Simulation summary

trigonal FeLuPoO6 [P-31c, no. 163]
functional: r2SCAN+U
m* of holes parallel to the (001) plane: 8.0 m_e
effective mass of holes in the c direction: 18 m_e

cubic Fe3Mo3C [Fd-3m, no. 227]
functional: r2SCAN with spin–orbit coupling
spin magnetization: 1.01 T

trigonal Nb2SrBa3O9 [P-3m1, no. 164], [0001], [11-20] shear strain component = +4.5%
functional: r2SCAN
computed minimum direct energy gap: 3.406 eV

C15H12Br2N2O3 [Cc], F on O's site, site 4a at 0.22 0.09 0.71
functional: r2SCAN+rVV10 with HSE06 band edges
0–0 transition energy for hole capture starting from charge state 0: 1.63 eV
lattice reorganization energy λ (h⁺ capture, initial q = 0): 0.30 eV
mean phonon energy ħω for hole capture at q = 0: 144 meV
vertical emission energy for radiative hole capture by the 0 state: 1.32 eV
emission linewidth at 300 K for hole capture by the 0 charge state: 0.50 eV

tetragonal CrZr2Si2 [P4/mbm, no. 127], u: 5.9, j: 0.82, double counting: fixed, bands: r2scan, kelvin: 600
functional: r2SCAN+DMFT at 600 K with U = 5.9 eV, J = 0.82 eV and a fixed double counting, paramagnetic
band gap of the paramagnetic state from DMFT: 0.0 eV
largest long-time local moment (z component, paramagnetic DMFT): 2.14 μB
largest equal-time local moment ⟨m_z²⟩^(1/2) from dynamical mean-field theory (DMFT): 2.88 μB

delta-NaAsSe2
functional: r2SCAN+rVV10
volume per atom: 25.8 A^3/atom
experiment: volume = 26.13 Å³/atom (diffraction)

hexagonal CsNa2 [P6_3/mmc, no. 194]
functional: PET-OMAD-S (machine-learned potential)
bulk modulus K: 4 GPa

La3BiO [Pm-3m]
functional: r2SCAN+rVV10
theoretical density: 8.27 g cm⁻³
energy relative to the most stable decomposition products: 101 meV per atom
crystal binding energy relative to isolated atoms: 5.31 eV per atom
total DOS at the Fermi energy: 1.01 per eV per atom